At the PBEsol level, Pb2BiOF5 [Imm2] shows a ΔHf of -2.13 eV atom⁻¹.
According to r2SCAN+U, ZnMnO2 [Pmn21] has a ΔHf of -1.83 eV atom⁻¹.
According to HSEsol, K2Li3InTe4 [P-3m1] has a ΔHf of -1.05 eV atom⁻¹.
At the r2SCAN+rVV10 level, LiLaO2 [P3m1] shows a ΔHf of -2.92 eV atom⁻¹.
According to r2SCAN, double perovskite Sr2AlTaO6 [Fm-3m] has a ΔHf of -3.37 eV atom⁻¹.
According to r2SCAN, IrPt2B3 [C2/m] has a ΔHf of -0.16 eV atom⁻¹.
According to r2SCAN, Pt2CuCd [P4/mmm] (no spin) has a ΔHf of -0.28 eV atom⁻¹.
According to r2SCAN, HgZn2Te3 [I-4m2] (remark: doubtful: it includes the strain energy of another functional's geometry) has a ΔHf of -0.43 eV atom⁻¹.
According to PBE, CoOsP6 [C2/m] has a ΔHf of -0.42 eV atom⁻¹.
According to MACE-MPA-0 (machine-learned potential), Zn3Ga2 [R-3m] has a ΔHf of 0.07 eV atom⁻¹.
At the r2SCAN level, LaCu5P3 [Cmcm] shows a ΔHf of -0.52 eV atom⁻¹.
According to r2SCAN, Nb3NiSi3 [Immm] has a ΔHf of -0.69 eV atom⁻¹.
According to r2SCAN+D4, BiSBr (bismuth sulfide bromide) [P3m1] has a ΔHf of -0.61 eV atom⁻¹. In experiments on BiSBr (Pnma), the formation enthalpy is -168.2 kJ/mol (powder, 298 K, decomposition pressure measurements).
According to r2SCAN, InGaO3 [R3c] has a ΔHf of -1.93 eV atom⁻¹.
According to r2SCAN+rVV10, UO(OH)Cl·H2O [P1] has a ΔHf of -1.92 eV atom⁻¹.
At the PBEsol level, AuGaTe2 [I-42d] shows a ΔHf of -0.18 eV atom⁻¹.